Computed values

Crystal, Symmetry, System, measured, Functional, Result
InF3, Pm-3m, -, -, BLYP, Poisson's ratio (Voigt–Reuss–Hill average) 0.330
C1 Mo1 Si1 W1, "Pmm2, no. 25", -, -, DFT (PBEsol), Poisson's ratio (Voigt–Reuss–Hill average) 0.311; isotropic aggregate V_P 6.311 km s⁻¹; transverse elastic wave velocity in the polycrystal 3.308 km s⁻¹; Debye temperature (elastic) 472.2 K
zinc-blende beryllium selenide, -, under 10 GPa, -, DFT (PBEsol), Poisson's ratio (Voigt–Reuss–Hill average) 0.281; isotropic aggregate V_P 6.412 km s⁻¹; transverse elastic wave velocity in the polycrystal 3.541 km s⁻¹; Debye temperature (elastic) 474.0 K
WVC2, Pmm2, -, -, DFT (r2SCAN), Poisson's ratio (Voigt–Reuss–Hill average) 0.258; isotropic aggregate V_P 7.408 km s⁻¹; transverse elastic wave velocity in the polycrystal 4.234 km s⁻¹; Debye temperature (elastic) 653.5 K
rock-salt scandium monoarsenide, -, -, -, DFT (PBE), Poisson's ratio (Voigt–Reuss–Hill average) 0.239; isotropic aggregate V_P 5.733 km s⁻¹; transverse elastic wave velocity in the polycrystal 3.358 km s⁻¹; Debye temperature (elastic) 404.3 K; ħω_p (directional average) 3.092 eV; direction-averaged ρλ 38.06 10⁻¹⁶ Ω m²
diamond cubic Si, Fd-3m, at 4 GPa, "Si (Fd-3m) at ambient pressure: Debye temperature 630 K (approximate, rounded value); Si (cubic, Fd-3m) at ambient pressure: Poisson's ratio 0.28, transverse speed of sound 5.3 km/s; Si (diamond structure, Fd-3m) at ambient pressure: longitudinal speed of sound 8433 m/s", DFT (PBE), Poisson's ratio (Voigt–Reuss–Hill average) 0.248; isotropic aggregate V_P 8.965 km s⁻¹; transverse elastic wave velocity in the polycrystal 5.190 km s⁻¹; Debye temperature (elastic) 635.9 K
La1 Pb3, "Pm-3m, no. 221", -, -, DFT (PBEsol), Poisson's ratio (Voigt–Reuss–Hill average) 0.311; isotropic aggregate V_P 2.831 km s⁻¹; transverse elastic wave velocity in the polycrystal 1.482 km s⁻¹; Debye temperature (elastic) 160.6 K
NaCl-type potassium bromide, -, -, "Poisson's ratio 0.3 (rocksalt), longitudinal speed of sound 3.08 km/s (at 298 K), transverse speed of sound 1.685 km/s (NaCl structure, polycrystal, derived from elastic constants and density, VRH average), Debye temperature 174 K (cubic)", DFT (PBEsol), Poisson's ratio (Voigt–Reuss–Hill average) 0.276; isotropic aggregate V_P 3.067 km s⁻¹; transverse elastic wave velocity in the polycrystal 1.705 km s⁻¹; Debye temperature (elastic) 172.4 K
Mg1 S1 Se1 Zn1, "Pmm2, no. 25", (010) in-plane biaxial strain of +1.6%, -, DFT (PBEsol), Poisson's ratio (Voigt–Reuss–Hill average) 0.328; isotropic aggregate V_P 4.854 km s⁻¹; transverse elastic wave velocity in the polycrystal 2.455 km s⁻¹; Debye temperature (elastic) 288.9 K
N2 Na1 Ta1, "R-3m, no. 166", (11-20) in-plane biaxial strain of -1.6%, -, DFT (PBEsol), Poisson's ratio (Voigt–Reuss–Hill average) 0.218; isotropic aggregate V_P 6.074 km s⁻¹; transverse elastic wave velocity in the polycrystal 3.648 km s⁻¹; Debye temperature (elastic) 533.0 K
rock-salt barium monoselenide, "Fm-3m, no. 225", -, -, DFT (PBEsol), Poisson's ratio (Voigt–Reuss–Hill average) 0.262; isotropic aggregate V_P 3.720 km s⁻¹; transverse elastic wave velocity in the polycrystal 2.112 km s⁻¹; Debye temperature (elastic) 213.4 K
iridium, -, -, "Poisson's ratio 0.26 (fcc, 298 K, annealed), longitudinal speed of sound 5.38 km/s (298 K), transverse speed of sound 3050 m/s (fcc), Debye temperature 420 K (calorimetric, fit of specific heat)", DFT (PBEsol), Poisson's ratio (Voigt–Reuss–Hill average) 0.243; isotropic aggregate V_P 5.618 km s⁻¹; transverse elastic wave velocity in the polycrystal 3.275 km s⁻¹; Debye temperature (elastic) 447.9 K